Cs3H(SH)2 [C2/m] by r2SCAN meta-GGA => volume 28 Å³/atom
KCaBi [P-62m] by r2SCAN meta-GGA => net magnetic moment 0.0 μB/atom
TaWMo$_2$ [Cmm2] by revPBE => density of states within about 0.2 eV of the Fermi level 0.443 states/eV per atom, mean Fermi velocity 7.055 10⁵ m/s
orthorhombic zinc germanium dinitride [Pna2$_1$] by an independent-particle absorption spectrum (r2SCAN, shifted to HSE06's gap) => birefringence at 589 nm 0.023, refractive index at 589 nm 2.31, calculated height of the onset of absorption above the band gap 0.06 eV; vs observed: ZnGeN2 (Pna21): refractive index = 2.46 (film, at 632.8 nm, along c, ellipsometry)
B2 MgAg, ε$_{biax}$ = +1.5% in the (001) plane by r2SCAN meta-GGA (remark: doubtful: the k-mesh, or the interpolation on it, may be too coarse) => lowest optical phonon at the zone centre (negative if imaginary) 198.8 cm⁻¹, resistivity from phonons at 300 K (in the basal plane) 3.896 μΩ cm, resistivity from phonons at 300 K (along c) 3.898 μΩ cm, electron-phonon coupling constant λ 0.243, electrons' mean free path at 300 K 25.06 nm; vs observed: unstrained MgAg (Pm-3m): resistivity = 4.873 μΩ cm
cubic boron monoarsenide [F-43m], ε_[001] = +1.6%, uniaxial by GFN1-xTB (tight binding) => volume 13 Å³/atom; vs observed: unstrained BAs (F-43m): volume = 13.63 Å³/atom (diffraction)
PtI$_3$Cl [P-1] by r2SCAN+rVV10 => volume 33 Å³/atom
Fr$_2$NaAsI$_6$ [Fm-3m] by r2SCAN meta-GGA => calculated band gap 1.9 eV
C2HN3Cl4 [P1] by r2SCAN+D3 => calculated band gap 3.9 eV
GdAlI$_6$ [C2/m] by the learned potential PET-OMATPES, at its own relaxed structure and not DFT's => volume, as a learned potential alone relaxes it 56.20 Å³ per atom, formation energy, as a learned potential alone relaxes it -1.137 eV per atom, energy above rivals, as a learned potential alone relaxes it 78 meV per atom
Y3Cu4Ge4 [Immm] by DFT (PBEsol) => calculated band gap 0.0 eV
Cs2NiBr6 [Fm-3m] by r2SCAN+rVV10 => density 4.66 g/cm³, energy above competing phases 41 meV/atom, cohesive energy 2.87 eV/atom
SnOS [P213] by HSE06 hybrid DFT => calculated band gap 0.9 eV
CaSn [Cmcm] by r2SCAN meta-GGA => volume 30 Å³/atom
BaZn$_2$Ge$_2$O$_7$ [Cmcm] by r2SCAN meta-GGA => density 4.81 g/cm³, energy above competing phases 11 meV/atom, cohesive energy 4.78 eV/atom
1T-silicon ditelluride by r2SCAN+rVV10 => exfoliation energy 18.6 meV/Å²
Na$_2$FeO$_3$ [C2], element: Fe by PBEsol+U+V => mean U by linear response 6.93 eV, mean V to the ligands by linear response 1.21 eV, d share of the valence-band top by PBEsol+U+V 11 %
MgNi$_2$Sn [Fm-3m] by DFT (PBEsol) (remark: without LO-TO splitting) => highest zone-center phonon frequency 290 cm-1
LaBi$_2$ [Cmcm] by r2SCAN+rVV10 => formation energy -0.9 eV/atom
PbHfS$_3$ [Pnma] by r2SCAN+rVV10 => hole mass in the heaviest direction 2.12 mₑ, holes' distance to the next band at their edge 0.16 eV, electrons' least distance to the next band, among the states near their edge 0.00 eV, holes' least distance to the next band, among the states near their edge 0.00 eV, distance from the electrons' edge to the other spin's 0.00 eV, distance from the holes' edge to the other spin's 0.00 eV
Ca2SbF4 [P-3m1] by r2SCAN meta-GGA => density 3.88 g/cm³, energy above competing phases 42 meV/atom, cohesive energy 5.06 eV/atom
GaAlNP [Pmm2] by rSCAN (remark: doubtful) => density of states within about 0.2 eV of the Fermi level 0.015 states/eV per atom
BeBr$_2$ (beryllium dibromide) [Pmc2$_1$] by HSE06+D3 => net magnetic moment 0.0 μB/atom
ZrN$_2$ [I4/mcm] by r2SCAN+rVV10 => formation energy -1.0 eV/atom